Comparing methods with experiment: Young's modulus

### LiSrAlF6 (LiSAF)
| source | value | notes |
|---|---|---|
| GGA-PBE | 75.8 GPa | calculated |
| GGA-PBEsol | 79.5 GPa | calculated |
| r2SCAN+D4 | 83.5 GPa | calculated |
| PBE0 | 81.5 GPa | calculated |
| BLYP | 74.8 GPa | calculated |
| DFT-LDA | 86.5 GPa | calculated |
| revPBE | 70.4 GPa | calculated |
| HSE | 81.2 GPa | calculated |
| measured | 109 GPa | trigonal, 300 K |

### Fe2B (I4/mcm)
| source | value | notes |
|---|---|---|
| GGA-PBEsol | 395 GPa | calculated |
| measured | 300 GPa | - |
| measured | 284 GPa | 298 K |
| measured | 290 GPa | - |
| measured | 284.39 GPa | tetragonal |

### Zr2SnC MAX phase (P63/mmc)
| source | value | notes |
|---|---|---|
| LAK | 211 GPa | calculated |
| GGA-PBE | 201 GPa | calculated |
| r²SCAN | 215 GPa | calculated |
| optB86b-vdW | 211 GPa | calculated |
| SevenNet-0 (machine-learned potential) | 117 GPa | calculated |
| HSE | 221 GPa | calculated |
| DFT-LDA | 224 GPa | calculated |
| vdW-DF2 | 170 GPa | calculated |
| measured | 178 GPa | 211 MAX phase |

### C15 ZrFe2 (Fd-3m)
| source | value | notes |
|---|---|---|
| GGA-PBEsol | 195 GPa | calculated |
| BLYP | 142 GPa | calculated |
| DFT-LDA | 192 GPa | calculated |
| GGA-PBE | 186 GPa | calculated |
| optB88-vdW | 163 GPa | calculated |
| r²SCAN | 210 GPa | calculated |
| HSEsol | 194 GPa | calculated |
| HSE | 176 GPa | calculated |
| measured | 186 GPa | polycrystal, sound velocities |

### AlB2-type VB2
| source | value | notes |
|---|---|---|
| HSE | 635.5 GPa | calculated |
| vdW-DF2 | 497 GPa | calculated |
| DFT-LDA | 626.3 GPa | calculated |
| BEEF-vdW | 571 GPa | calculated |
| LAK | 603 GPa | calculated |
| GGA-PBE | 565.6 GPa | calculated |
| PBE0 | 644 GPa | calculated |
| r²SCAN | 597 GPa | calculated |
| measured | 510 GPa | - |

### orthorhombic Mo2C
| source | value | notes |
|---|---|---|
| r2SCAN+rVV10 | 409 GPa | calculated |
| DFT-LDA | 428 GPa | calculated |
| r²SCAN | 401 GPa | calculated |
| measured | 351 GPa | ultrasonic pulse-echo |

### α-Li2O
| source | value | notes |
|---|---|---|
| SCAN | 179 GPa | calculated |
| vdW-DF3-opt2 | 169 GPa | calculated |
| PBE0 | 176 GPa | calculated |
| HSE | 176 GPa | calculated |
| GGA-PBE | 158.8 GPa | calculated |
| PBE+D4 | 166.3 GPa | calculated |
| rev-vdW-DF2 | 166 GPa | calculated |
| DFT-LDA | 185.9 GPa | calculated |
| measured | 140 GPa | ceramic |

### pseudobrookite MgTi2O5
| source | value | notes |
|---|---|---|
| PBE0 | 214 GPa | calculated |
| HSE | 213 GPa | calculated |
| rVV10 | 187 GPa | calculated |
| MS2 | 204 GPa | calculated |
| r²SCAN | 207 GPa | calculated |
| GGA-PBEsol | 195 GPa | calculated |
| vdW-DF-cx | 192 GPa | calculated |
| GGA-PBE | 187 GPa | calculated |
| measured | 250 GPa | 298 K |
| measured | 241 GPa | polycrystal |

### half-Heusler ZrCoSb
| source | value | notes |
|---|---|---|
| HSE | 227 GPa | calculated |
| GGA-PBEsol | 214.3 GPa | calculated |
| r²SCAN | 216 GPa | calculated |
| B3LYP | 199 GPa | calculated |
| vdW-DF-cx | 211 GPa | calculated |
| DFT-LDA | 225 GPa | calculated |
| OFR2 | 213 GPa | calculated |
| GGA-PBE | 197 GPa | calculated |
| measured | 201 GPa | - |
| measured | 207 GPa | sound velocities |

### B2 ZrCo
| source | value | notes |
|---|---|---|
| GGA-PBEsol | 101 GPa | calculated |
| r²SCAN | 173 GPa | calculated |
| measured | 132 GPa | polycrystal, 296 K, ultrasonic |

### forsterite (Mg2SiO4) (Pnma)
| source | value | notes |
|---|---|---|
| GGA-PBEsol | 192 GPa | calculated |
| GGA-PBE | 182 GPa | calculated |
| optB88-vdW | 195 GPa | calculated |
| r²SCAN | 208 GPa | calculated |
| HSE | 202 GPa | calculated |
| revPBE+D3 | 198 GPa | calculated |
| vdW-DF-cx | 192 GPa | calculated |
| MS2 | 206 GPa | calculated |
| measured | 198 GPa | 296 K, from the bulk modulus and Poisson's ratio measured by Chung |
| measured | 201 GPa | orthorhombic, polycrystal, 293 K, isotropic average from single-crystal data |
| measured | 201.39 GPa | forsterite |

### ZrBe13 (Fm-3c)
| source | value | notes |
|---|---|---|
| r²SCAN | 308 GPa | calculated |
| measured | 324 GPa | 266 K |
| measured | 289 GPa | D2_3 |

### AlB2-type TaB2 (P6/mmm)
| source | value | notes |
|---|---|---|
| PET-MAD-S 1.6 (machine-learned potential) | 474.2 GPa | calculated |
| r2SCAN+D3 | 527 GPa | calculated |
| GGA-PBEsol | 525.7 GPa | calculated |
| GGA-PBE | 484 GPa | calculated |
| PBE0 | 541 GPa | calculated |
| B3LYP | 462 GPa | calculated |
| HSE | 531.2 GPa | calculated |
| optB88-vdW | 459 GPa | calculated |
| measured | 550 GPa | - |

### gray As
| source | value | notes |
|---|---|---|
| r2SCAN+D3(BJ) | 78.04 GPa | calculated |
| HSE06+D3 | 124 GPa | calculated |
| GGA-PBE | 61.5 GPa | calculated |
| DFT-LDA | 107 GPa | calculated |
| PET-OMat-S (machine-learned potential) | 74.57 GPa | calculated |
| revTPSS | 81 GPa | calculated |
| GGA-PBEsol | 94.7 GPa | calculated |
| revPBE+D3 | 121 GPa | calculated |
| measured | 75.8 GPa | - |

### B1 LiF
| source | value | notes |
|---|---|---|
| HSE | 127 GPa | calculated |
| r²SCAN | 139 GPa | calculated |
| r2SCAN+rVV10 | 145 GPa | calculated |
| PBE0 | 128 GPa | calculated |
| DFT-LDA | 150.8 GPa | calculated |
| GGA-PBEsol | 130 GPa | calculated |
| PBE+D3 | 132 GPa | calculated |
| GGA-PBE | 113.9 GPa | calculated |
| measured | 110 GPa | - |
| measured | 113 GPa | polycrystal, 298 K |
| measured | 116 GPa | cubic, polycrystal, 293 K, isotropic average from single-crystal data |
| measured | 118.64 GPa | NaCl structure, polycrystal, 298 K, Voigt-Reuss-Hill average of single-crystal constants, from single-crystal elastic constants |

### θ-Fe3C
| source | value | notes |
|---|---|---|
| rVV10 | 174 GPa | calculated |
| revPBE+D3 | 231 GPa | calculated |
| optB86b-vdW | 203 GPa | calculated |
| measured | 191 GPa | polycrystal, 295 K, piezoelectric composite-bar resonance |
| measured | 196 GPa | cementite, polycrystal |
| measured | 189 GPa | laser ultrasonics at room temperature |